Calculated properties

Formula	Symmetry	Theory	Computed minimum vertical band gap in the presence of SOC [eV]	lab value
Ag₂HgI₄	No. 111	r2SCAN+rVV10	1.14	Ag2HgI4 (I-4): band gap = 2.45 eV (nanostructure, diffuse reflectance)
Cs₂GeI₆Sn	No. 225	r2SCAN+rVV10	0.06	Cs2GeI6Sn (alloy, R3m): band gap = 1.5 eV (film, optical absorption)
BrO₂Ta	No. 63	r2SCAN+rVV10	1.99	-
Bi₂Na₈Te	No. 71	r2SCAN+rVV10	0.13	-
SeSr₃Te₂	No. 164	r2SCAN+rVV10	2.62	-
Bi₂Pb₃Se₄Te₂	No. 166	r2SCAN+rVV10	0.10	-
Na₂O₃Sn	No. 12	r²SCAN	3.54	Na2O3Sn (C2/c): band gap = 4.2 eV (powder, diffuse reflectance at room temperature)
high-temperature LiO₈Ta₃	No. 51	r²SCAN	3.46	-
TlCl3	C2/m	r2SCAN+rVV10	2.59	-
Cl₇K₃Th	No. 8	r2SCAN+rVV10	4.65	-
Bi₂O₈Pb₃	No. 12	r²SCAN	1.72	-